formula	cell volume V (lab-measured) [Å³]
HgH14C4N2Cl4 (P21/c, 50 atoms per cell, 293 K, diffraction)	546
ScAlAu2 (Fm-3m, 16 atoms per cell, polycrystal, powder X-ray diffraction)	278
Ba3AlSe4Cl (Pnma, 36 atoms per cell, 296 K, diffraction)	1090
TlTmTe2 (α-NaFeO2 type, R-3m, hexagonal axes, 12 atoms per cell)	412
VP2O7 (C2/c, 40 atoms per cell, diffraction)	488
BaBPO5 (P3221, 24 atoms per cell, diffraction)	310
PrCd (Pm-3m, Z = 1, diffraction)	56
TiCo (cubic, Pm-3m, 2 atoms per cell)	27